Computed values

With HSE06, we obtain for a neutral N interstitial in MgHf4N5 (I4/m) (30-atom cell) a DOS near EF (about ±0.4 eV) of 0.150 states/eV per atom.

With r2SCAN+DMFT at 600 K with a fixed double counting, we obtain for monoclinic Fe7Ni3 (C2/m) a percentage of magnetic-ion-derived states at the poorer edge of the DMFT gap Eg, reported as 0 if Eg is zero or set by a wide band of 0.00 % and a mean persistent Fe moment (DMFT) of 1.99 μB.

With r²SCAN, we obtain for tetragonal LiPuF4 (I41/a) an energy above the hull (EAH) of 46 meV atom⁻¹, a cohesion energy of 5.20 eV per atom, a ρ_calc of 6.86 g cm⁻³ and a SOC-corrected formation energy of -3.785 eV per atom.

Calculations on monoclinic Y2CrO6 (20-1) (C2/c) (terminated by 2 O over O, from the bulk band edges) with HSE06 yield a surface electron affinity χ of 4.69 eV.

With r²SCAN, we obtain for tetragonal Er4Co3Ga16 (P4/mmm) a real permittivity ε′ at 633 nm of 5.6 and an imaginary permittivity ε″ at 633 nm of 31.

With r2SCAN shifted to the HSE06 gap, we obtain for monoclinic Cs2IF7 (C2/c) a n(589 nm) at 17° from c of 1.65, a real part of the refractive index for E ∥ b at 589 nm of 1.68 and an index of refraction at 589 nm along a principal axis tilted 59° from a of 1.69.

With r2SCAN + spin-orbit coupling, we obtain for orthorhombic Ag5(PO4)F2 (Amm2) (remark: The undoped crystal's own electrons and holes change the coefficient by 10 μV/K or more up to 10¹⁸ per cm³ at 300 K, up to 10¹⁹ at 600 K and up to 10²⁰ at 900 K, and the second set's often at heavier doping and lower temperature too. Those values, of which some even have their sign reversed, hang on the gap, and on giving electrons and holes the same relaxation time. r2SCAN usually makes a gap too narrow. HSE06 gives these bands a gap of 1.47 eV) an undoped thermopower at room temperature with ∇T along a of -186 μV K⁻¹, an undoped thermopower at 600 K with ∇T along a of -82 μV K⁻¹, an undoped thermopower at 900 K with ∇T along a of -63 μV K⁻¹, an intrinsic Seebeck coefficient along the b axis at room temperature of -611 μV K⁻¹, an intrinsic Seebeck coefficient along the b axis at 600 K of -332 μV K⁻¹ and an intrinsic Seebeck coefficient along the b axis at 900 K of -248 μV K⁻¹.

With r²SCAN, we obtain for monoclinic TlBS3 (P21/c) (T/K = 300) a phononic part of the thermal conductivity of 0.53 W/mK, an isotopically pure κph of 0.54 W/mK, a lattice thermal conductivity at a grain size of 100 nm of 0.51 W/mK, a lattice thermal diffusivity of 0.34 mm²/s, a CV per unit volume of 1.53 MJ/(m³ K) and a heat-capacity-weighted mean anharmonic linewidth relative to frequency (%) of 7.7.

Calculations on R-3c Ga2O3(0001) on P41212 SiO2(101) with r2SCAN+rVV10 yield a minimum interfacial distance of 1.60 Å and an interface dipole barrier of -2.97 eV.

With HSE06, we obtain for YPSe4 (P-1) a calculated min. direct gap of 2.06 eV and a bandgap calculated with spin–orbit coupling (SOC) of 1.98 eV.

Calculations on electrons in the conduction band of monoclinic PbZr3O7 (P21/m) with r2SCAN + spin-orbit coupling yield a Seebeck coefficient at room temperature and a carrier concentration of 1e+18 cm⁻³ of -535 μV K⁻¹, a Seebeck coefficient at room temperature and a carrier concentration of 1e+19 cm⁻³ of -339 μV K⁻¹, a Seebeck coefficient at room temperature and a carrier concentration of 1e+20 cm⁻³ of -158 μV K⁻¹ and a Seebeck coefficient at room temperature and a carrier concentration of 1e+21 cm⁻³ of -32 μV K⁻¹.

With r²SCAN, we obtain for hexagonal Ti2SbP (P63/mmc) a bulk modulus K of 121 GPa.

Calculations on orthorhombic CdAlSbTe (010) (Pmm2) with r2SCAN+rVV10 (remark: from the mean of two faces 0.5 eV apart) yield a surface ionization energy (IE) calculated with a semilocal XC functional of 4.78 eV and a depth of the conduction band minimum below the vacuum level in semilocal DFT of 4.05 eV.

With r²SCAN, we obtain for monoclinic TiNb5C4 (C2/m) an interband imaginary permittivity ε″ at 0.5 eV of 48, an interband imaginary permittivity ε″ at 0.75 eV of 35, an interband imaginary permittivity ε″ at 1 eV of 28, an interband imaginary permittivity ε″ at 1.25 eV of 30, an interband imaginary permittivity ε″ at 1.5 eV of 27 and an interband imaginary permittivity ε″ at 2 eV of 21.

Calculations on rhombohedral K4La3NpS8 (R-3m) with r2SCAN+rVV10 shifted to the HSE06 gap yield a calculated E_onset − Eg of 0.08 eV, an E_onset (direct absorption, α = 10/μm) of 4.25 eV, a linear absorption coefficient (direct transitions, 589 nm) of 0.78 per μm and an ideal solar conversion efficiency of a 0.5 micron thick PV cell without phonon-assisted absorption of 19.3 %.

With r2SCAN + spin-orbit coupling, we obtain for orthorhombic Sc2Mn3Fe (Cmcm) a mL(Sc) with spins along the a direction of -0.002 μB and a m_orb(Sc) for M ∥ c of -0.003 μB.

Calculations on triclinic Ag2BiS3 (P-1) with r²SCAN yield a V/N of 21.3 Å^3/atom.

With r2SCAN+rVV10, we obtain for GeSbP (Pm) an effective hole mass along a direction tilted 10° from the c axis of 0.19 m_0, a b-axis hole effective mass of 0.84 m_0 and an effective mass of holes at 10° to the bc-plane normal of 1.1 m_0.

With r²SCAN, we obtain for LiTlSSe (I212121) an average electron effective mass of 0.24 m_0.

Calculations on tetragonal ZnAs2 (001) (P43212) (19.3 Å slab) with HSE06 yield a surface ionization potential of 5.07 eV.

Calculations on a film of tetragonal RuO2 (101) on orthorhombic Sr2Sn (101) with r2SCAN+rVV10 (remark: this method failed a lab check: work of separation) yield a work of interfacial separation of 2.62 J/m2.

With r2SCAN+U, we obtain for orthorhombic Fe5O7F3 (Pmn21) a total magnetic moment per atom of 0.00 μB per atom.

With HSE06, we obtain for a F atom occupying an O site (F_O) in amorphous TeO2 (remark: this method missed its lab check; a learned potential made the glass; only 2 of 6 sites gave a value) a standard deviation over sites of the vertical charge transition level above the VBM, charge -1 to 0 of 0.25 eV.

Calculations on rock-salt SrO (Fm-3m) with r²SCAN yield a V/N of 17.3 Å^3/atom. In the lab, SrO (Fm-3m) shows a volume of 17.19 Å³/atom (298 K, diffraction).